Calculated properties

We ran GFN1-xTB (tight binding) on ordered Ga0.75Al0.25P0.25As0.75 in #156 and found that its volume is 23.0 Å³/atom. When orthorhombic germanium monosulfide in #62 is calculated with rev-vdW-DF2, the volume is 20.9 Å³/atom. As measured, it has a volume of 20.48 Å³/atom (diffraction). We ran PBEsol on the Tm-Zn-Sn compound TmZnSn in #194 and found that its volume is 21.9 Å³/atom. We ran HSE06 on CuIn3Se5 in P1 and found that its volume is 27.7 Å³/atom. We ran WC on In3Ga2AlSb6 (indium gallium aluminum antimonide) in #21 and found that its volume is 32.0 Å³/atom. We ran r2SCAN on the Mn-Co-Zn compound Mn2Co3Zn in #164 and found that its volume is 11.8 Å³/atom. We ran PBEsol+D3(BJ) on cesium tetrafluoroarsenate(III) in #5 and found that its volume is 19.7 Å³/atom. In the lab, CsAsF4 (P21) shows a volume of 21.10 Å³/atom (diffraction). When the Gd-Pt compound Gd5Pt3 in #193 is calculated with r2SCAN, the volume is 24.9 Å³/atom. We ran PBEsol on La2SbTe in #166 and found that its volume is 33.2 Å³/atom. When the Au-Ag compound Au5Ag in #189 is calculated with PET-MAD-S 1.6 (machine-learned potential), the volume is 17.8 Å³/atom. When AcPd2Ge2 (actinium palladium germanide) in #15 is calculated with PBEsol, the volume is 20.8 Å³/atom. We ran r2SCAN on Tl2GeSe3 in #2 and found that its volume is 30.5 Å³/atom.